Simulation summary

a Pourbaix diagram (r2SCAN, with tabulated energies of ions and oxides) predicts that 15R-silicon carbide (pH: 7) has a driving force to decompose in water at pH 7 and 1.23 V of 6.40 eV per atom, a share of its atoms other than O and H that dissolve or leave as gas at pH 7 and 1.23 V of 100 % and a volume of the solids with oxygen that it turns into at pH 7 and 1.23 V, over its own of 0.0. a Pourbaix diagram (r2SCAN, with tabulated energies of ions and oxides) predicts that Ca3LaTe4 (space group Pm-3m, no. 221) (pH: 7) has a driving force to decompose in water at pH 7 and 1.23 V of 4.10 eV per atom, a share of its atoms other than O and H that dissolve or leave as gas at pH 7 and 1.23 V of 81 % and a volume of the solids with oxygen that it turns into at pH 7 and 1.23 V, over its own of 0.3.